First-principles data

compound & space group & system & method & remark & result & expt. \\
\hline
cubic Gd$_3$OZn & Pm$\bar{3}$m & (100) surface, Gd$_2$O termination above GdZn and, on the other side, GdZn termination above Gd$_2$O & DFT (r2SCAN) & - & mean surface energy γ 0.97 J/m²; directionally averaged mean tensile surface stress f 0.9 N/m & - \\
triclinic MnNb$_4$O$_{12}$ & P1 & at 600 K & r2SCAN+U & - & κ$_L$,a 2.8 W m-1 K-1; κ$_{lat}$ (b axis) 2.8 W m-1 K-1; lattice part of the thermal conductivity along c 2.3 W m-1 K-1 & - \\
rhombohedral Ni$_2$O$_6$SbSc & R3 & at 600 K & r2SCAN+U & - & lattice thermal conductivity 6.4 W m-1 K-1; isotope-pure lattice thermal conductivity (LTC) 6.4 W m-1 K-1; lattice thermal conductivity at a crystallite size of 100 nm 4.3 W m-1 K-1; lattice thermal diffusivity 1.8 mm²/s; heat capacity at constant volume (C$_v$) 3.53 MJ/(m³ K); heat-capacity-weighted anharmonic phonon linewidth as a percentage of frequency 3.0 & - \\
NiCuSn2 & P-3m1 & - & DFT (r2SCAN) & - & 5p orbital population per Sn atom (occupied states) 2.8; DOS-weighted average of E − E$_F$ over occupied Sn 5p states -3.29 eV & - \\
rhombohedral CrF$_6$Sr & R$\bar{3}$m & - & vdW-DF2 & - & DOS within ~0.2 eV of E$_F$ 0.722 states/eV per atom; spin polarization near the Fermi level 100 %; maximum site-projected spin moment 1.919 μ_B & - \\
monoclinic cobalt phosphorus trisulfide (CoPS$_3$) & C2/m & - & LAK & - & Co spin moment 2.55 μ_B & ordered moment 3.36 μB (monoclinic layered, single crystal, for Co, 4 K, single-crystal neutron diffraction) \\
ScZrCoSi2 & C2/m & neutral Co-on-Zr antisite, 30-atom cell, from the pure elements & DFT (r2SCAN) & - & defect formation energy 2.87 eV & - \\
monoclinic K$_2$O$_4$Rb$_2$Ru & C2/m & - & DFT (r2SCAN) & - & hull distance 11 meV atom⁻¹; cohesive energy E$_c$ 3.69 eV per atom; ρ 3.81 g/cm³ & - \\
monoclinic copper(II) hydrogen selenite (Cu(HSeO$_3$)$_2$) & P2$_1$/c & - & r2SCAN+U & - & hull distance 0.0 meV atom⁻¹; ρ 3.85 g/cm³ & - \\
monoclinic CrLiO$_4$P & P2$_1$/m & - & r2SCAN+U & - & hull distance 45 meV atom⁻¹; ρ 3.48 g/cm³ & - \\
PrSF(001) (P4/nmm) on a GaN(100) (F$\bar{4}$3m) substrate & - & - & r2SCAN+rVV10 with HSE06 band edges & 4f levels left out & valence-band edge of PrSF above that of GaN 0.00776 eV; conduction-band edge of PrSF above that of GaN -0.919 eV & - \\
orthorhombic BaLaPtTe$_3$ & Cmcm & - & r2SCAN+rVV10 & - & average QTAIM charge of Ba 1.38 e; average QTAIM charge of La 1.68 e; average QTAIM charge of Pt -0.67 e; average QTAIM charge of Te -0.80 e & - \\